DFT results

Q: What does DFT-PBEsol give for monoclinic calcium metatantalate (CaTa2O6) (C2/m)?
A: The lowest optical phonon at the zone centre (negative if imaginary) is 114.9 cm⁻¹, the mean electronic relative permittivity is 4.028, the mean linear thermal expansion coefficient at 300 K is 4.858 10⁻⁶/K, the mean Grüneisen parameter at 300 K is 0.630, the heat capacity at constant pressure at 300 K is 171.27 J/(mol K) and the entropy at 298.15 K is 185.67 J/(mol K).

As measured, Bi2O2Se (I4/mmm) has a linear thermal expansion coefficient of 28.2 10⁻⁶/K (along c, 298 to 398 K, X-ray diffraction).
Task: estimate the DFT-PBEsol result for Bi2O2Se (I4/mmm).
Answer: lowest optical phonon at the zone centre (negative if imaginary) 54.73 cm⁻¹, mean linear thermal expansion coefficient at 300 K 16.52 10⁻⁶/K, thermal expansion coefficient across the c axis at 300 K 14.82 10⁻⁶/K, thermal expansion coefficient along the c axis at 300 K 19.91 10⁻⁶/K, mean Grüneisen parameter at 300 K 2.086 and heat capacity at constant pressure at 300 K 115.70 J/(mol K)

Task: estimate the DFT-PBEsol result for tetragonal KCu4S3 (P4/mmm).
Answer: lowest optical phonon at the zone centre (negative if imaginary) 57.29 cm⁻¹, mean linear thermal expansion coefficient at 300 K 29.86 10⁻⁶/K, mean Grüneisen parameter at 300 K 2.040, heat capacity at constant pressure at 300 K 200.80 J/(mol K) and entropy at 298.15 K 302.16 J/(mol K)

Task: estimate the DFT-PBEsol result for orthorhombic ordered Sn0.5Si0.5O2 (Cmmm).
Answer: lowest optical phonon at the zone centre (negative if imaginary) 135.0 cm⁻¹, mean linear thermal expansion coefficient at 300 K 4.260 10⁻⁶/K, mean Grüneisen parameter at 300 K 1.073, heat capacity at constant pressure at 300 K 51.30 J/(mol K) and entropy at 298.15 K 42.66 J/(mol K)

Q: What does PET-OMAD-S (machine-learned potential) give for MgCdS2 (I-42d)?
A: The lowest optical phonon at the zone centre (negative if imaginary) is 61.81 cm⁻¹, the mean linear thermal expansion coefficient at 300 K is 3.744 10⁻⁶/K, the mean Grüneisen parameter at 300 K is 0.410, the heat capacity at constant pressure at 300 K is 90.44 J/(mol K) and the entropy at 298.15 K is 126.68 J/(mol K).

Q: What does DFT-PBEsol give for tetragonal TiRuRhAl (P4mm)?
A: The lowest optical phonon at the zone centre (negative if imaginary) is 155.6 cm⁻¹, the mean linear thermal expansion coefficient at 300 K is 7.264 10⁻⁶/K, the thermal expansion coefficient across the c axis at 300 K is 6.985 10⁻⁶/K, the thermal expansion coefficient along the c axis at 300 K is 7.823 10⁻⁶/K, the mean Grüneisen parameter at 300 K is 1.780 and the heat capacity at constant pressure at 300 K is 90.76 J/(mol K).

Task: estimate the PET-OMAD-S (machine-learned potential) result for MgAg2Zn (Fm-3m).
Answer: lowest optical phonon at the zone centre (negative if imaginary) 98.29 cm⁻¹, mean linear thermal expansion coefficient at 300 K 23.30 10⁻⁶/K, mean Grüneisen parameter at 300 K 2.452, heat capacity at constant pressure at 300 K 100.36 J/(mol K) and entropy at 298.15 K 160.80 J/(mol K)

Q: What does PET-OMAD-S (machine-learned potential) give for HfZr3N (Pm-3m)?
A: The lowest optical phonon at the zone centre (negative if imaginary) is 129.3 cm⁻¹, the mean linear thermal expansion coefficient at 300 K is 6.894 10⁻⁶/K, the mean Grüneisen parameter at 300 K is 1.348, the heat capacity at constant pressure at 300 K is 112.75 J/(mol K) and the entropy at 298.15 K is 159.85 J/(mol K).

Task: estimate the DFT-PBEsol result for Ga4PAs3 (Pm).
Answer: lowest optical phonon at the zone centre (negative if imaginary) 56.46 cm⁻¹, mean linear thermal expansion coefficient at 300 K 6.033 10⁻⁶/K, mean Grüneisen parameter at 300 K 0.762, heat capacity at constant pressure at 300 K 184.16 J/(mol K) and entropy at 298.15 K 249.28 J/(mol K)

Q: What does DFT-PBEsol give for cubic RuRhP (F-43m)?
A: The lowest optical phonon at the zone centre (negative if imaginary) is 216.2 cm⁻¹, the mean linear thermal expansion coefficient at 300 K is 6.986 10⁻⁶/K, the mean Grüneisen parameter at 300 K is 1.992, the heat capacity at constant pressure at 300 K is 69.60 J/(mol K) and the entropy at 298.15 K is 81.96 J/(mol K).

Task: estimate the DFT (r2SCAN) result for hexagonal TaZrB4 (P6/mmm).
Answer: lowest optical phonon at the zone centre (negative if imaginary) 170.9 cm⁻¹, mean linear thermal expansion coefficient at 300 K 5.302 10⁻⁶/K, thermal expansion coefficient across the c axis at 300 K 3.840 10⁻⁶/K, thermal expansion coefficient along the c axis at 300 K 8.224 10⁻⁶/K, mean Grüneisen parameter at 300 K 1.571 and heat capacity at constant pressure at 300 K 98.70 J/(mol K)

Task: estimate the DFT (r2SCAN) result for BeCdSSe (Pmm2).
Answer: lowest optical phonon at the zone centre (negative if imaginary) 84.85 cm⁻¹, mean linear thermal expansion coefficient at 300 K 7.016 10⁻⁶/K, mean Grüneisen parameter at 300 K 0.843, heat capacity at constant pressure at 300 K 87.96 J/(mol K) and entropy at 298.15 K 116.36 J/(mol K)

Q: What does DFT (r2SCAN) give for cubic MgSc3N (Pm-3m)?
A: The lowest optical phonon at the zone centre (negative if imaginary) is 192.0 cm⁻¹, the mean linear thermal expansion coefficient at 300 K is 8.199 10⁻⁶/K, the mean Grüneisen parameter at 300 K is 1.182, the heat capacity at constant pressure at 300 K is 112.85 J/(mol K) and the entropy at 298.15 K is 121.35 J/(mol K).

Task: estimate the DFT (r2SCAN) result for TaB4 (P63/mmc).
Answer: lowest optical phonon at the zone centre (negative if imaginary) 97.42 cm⁻¹, mean linear thermal expansion coefficient at 300 K 5.099 10⁻⁶/K, mean Grüneisen parameter at 300 K 1.351, heat capacity at constant pressure at 300 K 78.00 J/(mol K) and entropy at 298.15 K 61.80 J/(mol K)

Task: estimate the PET-OMAD-S (machine-learned potential) result for orthorhombic Pt2CuAl (Pmmm).
Answer: lowest optical phonon at the zone centre (negative if imaginary) 84.73 cm⁻¹, mean linear thermal expansion coefficient at 300 K 11.05 10⁻⁶/K, mean Grüneisen parameter at 300 K 2.345, heat capacity at constant pressure at 300 K 95.64 J/(mol K) and entropy at 298.15 K 135.68 J/(mol K)

Task: estimate the DFT (r2SCAN) result for Ge3SiO8 (Cmmm).
Answer: lowest optical phonon at the zone centre (negative if imaginary) 183.0 cm⁻¹, mean linear thermal expansion coefficient at 300 K 4.596 10⁻⁶/K, mean Grüneisen parameter at 300 K 1.202, heat capacity at constant pressure at 300 K 193.8 J/(mol K) and entropy at 298.15 K 139.9 J/(mol K)

Q: What does DFT (r2SCAN) give for SnGeO4 (Cmmm)?
A: The lowest optical phonon at the zone centre (negative if imaginary) is 133.1 cm⁻¹, the mean linear thermal expansion coefficient at 300 K is 4.082 10⁻⁶/K, the mean Grüneisen parameter at 300 K is 1.004, the heat capacity at constant pressure at 300 K is 107.28 J/(mol K) and the entropy at 298.15 K is 95.10 J/(mol K).

Task: estimate the DFT-PBEsol result for cubic InNiBi (F-43m).
Answer: lowest optical phonon at the zone centre (negative if imaginary) 119.1 cm⁻¹, mean linear thermal expansion coefficient at 300 K 16.00 10⁻⁶/K, mean Grüneisen parameter at 300 K 2.109, heat capacity at constant pressure at 300 K 76.14 J/(mol K) and entropy at 298.15 K 131.13 J/(mol K)

Q: What does DFT (r2SCAN) give for monoclinic molybdenum diarsenide (MoAs2) (C2/m) (pressure: 10 GPa)?
A: The lowest optical phonon at the zone centre (negative if imaginary) is 152.9 cm⁻¹, the mean linear thermal expansion coefficient at 300 K is 5.988 10⁻⁶/K, the mean Grüneisen parameter at 300 K is 1.464, the heat capacity at constant pressure at 300 K is 69.54 J/(mol K) and the entropy at 298.15 K is 81.69 J/(mol K).

Q: What does DFT-PBEsol give for tetragonal copper(I) tetraiodomercurate(II) (Cu2HgI4) (P-42m)?
A: The lowest optical phonon at the zone centre (negative if imaginary) is 35.53 cm⁻¹, the mean linear thermal expansion coefficient at 300 K is 13.84 10⁻⁶/K, the mean Grüneisen parameter at 300 K is 0.756, the heat capacity at constant pressure at 300 K is 172.83 J/(mol K) and the entropy at 298.15 K is 353.71 J/(mol K).

Task: estimate the PET-OMAD-S (machine-learned potential) result for orthorhombic In3GaAl2Sb6 (Pmm2).
Answer: lowest optical phonon at the zone centre (negative if imaginary) 35.97 cm⁻¹, mean linear thermal expansion coefficient at 300 K 1.290 10⁻⁶/K, mean Grüneisen parameter at 300 K 0.141, heat capacity at constant pressure at 300 K 284.4 J/(mol K) and entropy at 298.15 K 481.2 J/(mol K)

Q: What does DFT (r2SCAN) give for YScO3 (R3c)?
A: The lowest optical phonon at the zone centre (negative if imaginary) is 168.7 cm⁻¹, the mean linear thermal expansion coefficient at 300 K is 5.781 10⁻⁶/K, the thermal expansion coefficient across the c axis at 300 K is 5.808 10⁻⁶/K, the thermal expansion coefficient along the c axis at 300 K is 5.729 10⁻⁶/K, the mean Grüneisen parameter at 300 K is 1.037 and the heat capacity at constant pressure at 300 K is 98.75 J/(mol K).

Task: estimate the DFT-PBEsol result for monoclinic ordered Ga0.5Al0.5Sb (P21/m).
Answer: lowest optical phonon at the zone centre (negative if imaginary) 33.27 cm⁻¹, mean linear thermal expansion coefficient at 300 K 5.509 10⁻⁶/K, mean Grüneisen parameter at 300 K 0.629, heat capacity at constant pressure at 300 K 46.84 J/(mol K) and entropy at 298.15 K 73.08 J/(mol K)

Task: estimate the DFT (r2SCAN) result for cubic Ba3PCl3 (Pm-3m).
Answer: lowest optical phonon at the zone centre (negative if imaginary) 47.92 cm⁻¹, mean linear thermal expansion coefficient at 300 K 10.09 10⁻⁶/K, mean Grüneisen parameter at 300 K 0.882, heat capacity at constant pressure at 300 K 170.87 J/(mol K) and entropy at 298.15 K 309.05 J/(mol K)